We ran HSE06+D3(BJ) on triclinic Sc2Si4O11 (P-1) and found that its calculated band gap is 6.15 eV.
We ran hybrid DFT (HSE06) on orthorhombic U3O6S2 (Amm2) and found that its largest magnitude of the magnetisation integrated over one U-centred atomic sphere is 0.88 μ_B.
When orthorhombic PF3 (Ama2) ((100) in-plane biaxial strain of +1.5%, no out-of-plane cell relaxation) is calculated with r2SCAN+D4, the harmonic mean of the directional hole effective masses is 5.025 m_e.
We ran r2SCAN+rVV10 on monoclinic CuSc2Te2F4 (C2/m) and found that its net magnetic moment μ is 0.00 Bohr magnetons per atom.
In the lab, CuSeO3 (Pnma) shows a saturation moment per atom of 0.16 μB (powder, SQUID magnetometry in 1 T). When CuSeO3 (P-1) is calculated with DFT (r2SCAN), the net magnetic moment μ is 0.00 Bohr magnetons per atom.
When cubic La6Mg23Sb (Fm-3m) is calculated with DFT (r2SCAN), the unscreened intraband plasma energy is 1.92 eV, the position of the lowest plasmon resonance is 11.09 eV, the localized surface plasmon resonance quality factor −ε1/ε2 at 633 nm is 0.61, the solar absorptance αs (opaque) is 34 %, the luminous transmittance of a 10 nm thick film is 26 % and the interband ε2 averaged over 800–2500 nm is 53.
When tetragonal V5Fe4P4 (I4/m) is calculated with DFT (r2SCAN), the occupation n_3d per V atom is 4.1, the centroid of the occupied V 3d PDOS (EF = 0) is -2.22 eV, the occupation n_3d per Fe atom is 6.8, the centroid of the occupied Fe 3d PDOS (EF = 0) is -2.99 eV, the occupation n_3p per P atom is 3.8 and the centroid of the occupied P 3p PDOS (EF = 0) is -5.47 eV.
We ran DFT (r2SCAN) on the neutral point defect C_{Ni} in tetragonal Ca2NiAgC (P4/mmm) (calculated in a cell of 30 atoms) and found that its mean outward relaxation of the nearest neighbours around the defect is -0.436 Å and its maximum host-atom displacement Δr_max is 0.436 Å.
We ran DFT (r2SCAN) on tetragonal ScCrRh14 (P4/mmm) and found that its density of states at the Fermi energy is 1.05 per eV per atom.
When orthorhombic La2Cu5Ge3 (Ibam) is calculated with DFT (r2SCAN), the zz component of the La electric-field-gradient tensor in its principal axis system is 4.27 ×10²¹ V/m², the La-site field-gradient asymmetry parameter is 0.38, the La quadrupolar coupling magnitude is 21.3 MHz and the position of the highest-frequency peak in the lanthanum NQR spectrum is 4.49 MHz.
We ran optB88-vdW on CrOCl (Pmmn) and found that its spin magnetic moment of Cr is 2.36 μ_B.
We ran r2SCAN+rVV10 on triclinic C6H15Cl3N3P3 (P-1) and found that its enthalpy of formation is -0.28 eV/atom.
We ran r2SCAN+rVV10 on GeSiS3 (P21/c) and found that its average volume per atom is 23.2 Å³/atom.
When I4_1md niobium phosphide (001) covered by Fm-3m platinum(100), coincidence cell 3 is calculated with r2SCAN+rVV10, the shortest film–substrate distance is 2.47 Å.
When a (10-10) film of Y3PtZn3Si2 (about 12 Å thick (on the ordered crystal's own axes), with La for the outermost Y) is calculated with hybrid DFT (HSE06), the calculated band gap is 0.00 eV.
When trigonal AgCu2Al2 (P3m1) is calculated with EAM (force field) (remark: without LO-TO splitting), the ω_max(Γ) is 295 cm^-1.
When orthorhombic Ni5Pt7 (Pmm2) is calculated with r2SCAN+SOC, the magnetic hardness parameter √(K/(μ₀M_s²)) is 3.03, the upper limit of the energy product is 46 kJ/m³ and the spin-only magnetisation is 0.48 T.
We ran DFT-PBEsol on trigonal La2AgIn3 (P3m1) (under an applied pressure of 4.5 GPa) and found that its softest optical mode frequency at q = 0 (negative if unstable) is 83.13 cm^-1.
When orthorhombic CsRbLi2Hg2Se4 (Cmm2) is calculated with DFT-PBEsol, the static dielectric constant ε0 is 10.9.
We ran HSE06+D3 on a sheet of TaO2I (Cmcm) (1 layer) and found that its cleavage energy Ecl is 0.18 J m⁻².
We ran DFT-PBEsol on the tetragonal AuCu4 (110) surface (I4/m) (d_slab = 4.1 Å) and found that its work function Φ is 4.40 eV.
We ran r2SCAN+rVV10 on monoclinic NaNbOBr4 (C2) and found that its E_hull is 23 meV/atom, its E_coh is 3.99 eV/atom and its density is 4.16 g/cm^3.
We ran DFT (r2SCAN) on orthorhombic CePdZn (Pnma) and found that its magnetization is 0.22 T and its degree of spin polarisation at the Fermi energy is 25 %.
We ran hybrid DFT (HSE06) on the point defect C_{Si} in non-crystalline Hf16.67Si16.67O66.67 (at.%) (mean of the individual site values) (remark: this method failed its lab check; a learned potential made the glass; only 3 of 6 sites gave a value) and found that its effective Hubbard correlation energy U of the defect in the -1 charge state is -1.23 eV.
When monoclinic C4H5AgN4O3 (P2_1) is calculated with r2SCAN+SOC, the band gap Eg including spin-orbit coupling (r2SCAN) is 2.29 eV.
When the quartz-type GaPO4 (01-12) surface (top layer O, then O) is calculated with DFT (r2SCAN), the outward displacement of the outermost O atoms relative to the slab centre is -0.84 Å.
When ZrFe2 (Fd-3m) is measured, the formation enthalpy is -75 kJ/mol, or -0.2591 eV/atom (298.15 K, value recommended from a review of earlier thermodynamic measurements). When MgCu2-type ZrFe2 is calculated with B3LYP, the enthalpy of formation is -0.14 eV/atom.
We ran DFT (r2SCAN) on orthorhombic BaCa2ZnS4 (Cmcm) and found that its incompressibility is 55 GPa.
We ran r2SCAN+rVV10 on non-crystalline Sb20Te66Se14 (remark: a learned potential made the glass; this method failed its lab check; its conductivities tend to be low) and found that its Allen-Feldman thermal conductivity at 300 K is 0.152 W/(m K) and its 300 K thermal diffusivity is 0.131 mm²/s.
When lautite (CuAsS) (evaluated at temperature T = 300 K) is calculated with DFT (r2SCAN), the median mean free path of heat-carrying phonons is 150 nm, the v_median of heat-carrying phonons is 2.4 km s⁻¹ and the τ_median of heat-conducting phonons is 51 ps.
When P-1 CaGe2O5(10-1) covered by R-3m magnesium cyanamide (11-20) is calculated with r2SCAN+rVV10, the ideal work of separation is 1.20 J m⁻², the shortest film–substrate distance is 1.96 Å and the potential step due to the interface dipole is 1.38 eV.
When orthorhombic Sr2CaP4 (Fdd2) (evaluated at temperature T = 600 K) is calculated with r2SCAN+rVV10, the phonon frequency below which 50% of the heat is carried is 40 cm^-1 and the phonon frequency below which 90% of the heat is carried is 102 cm^-1.